K₂Pb₂SeS₂ (C2/m) by r2SCAN+rVV10 => calculated VBM–CBM gap 1.19 eV
C16H17BrClNO2 (P-1) by DFT-HSE06 => calculated VBM–CBM gap 5.27 eV
wurtzite GaN (P6₃mc), on the r2SCAN structure by LC-ωPBE => calculated VBM–CBM gap 8.49 eV; vs experiment: band gap 3.4 eV (wurtzite, optical)
Zn₂HfGeO₆ (P4₂/mcm) by DFT-r2SCAN => calculated VBM–CBM gap 2.44 eV
Cs₂TlPCl₆ (Fm3̄m) by DFT-HSE06 => calculated VBM–CBM gap 1.44 eV
YBiTe (I4/mmm) by DFT-HSE06 => calculated VBM–CBM gap 0.00 eV
BaPd₂Se₄ (P2₁/m) by r2SCAN+rVV10 => calculated VBM–CBM gap 0.68 eV
C₆Cl₄S₄ (P2₁/c) by r2SCAN+rVV10 => calculated VBM–CBM gap 1.18 eV
Ti2S3Te (P3m1), at 4 GPa by HSE06+D3(BJ) => calculated VBM–CBM gap 0.00 eV
V5Cr (P63/mmc), (10-10) surface, 12.8 Å film by DFT-HSE06 => calculated VBM–CBM gap 0.00 eV
Au2HgSnTeSe3 (Cm) by DFT-HSE06 (remark: doubtful) => calculated VBM–CBM gap 0.23 eV
Ba₂Sb₄SiS₁₀ (P4₂/mbc) by DFT-HSE06 => calculated VBM–CBM gap 2.08 eV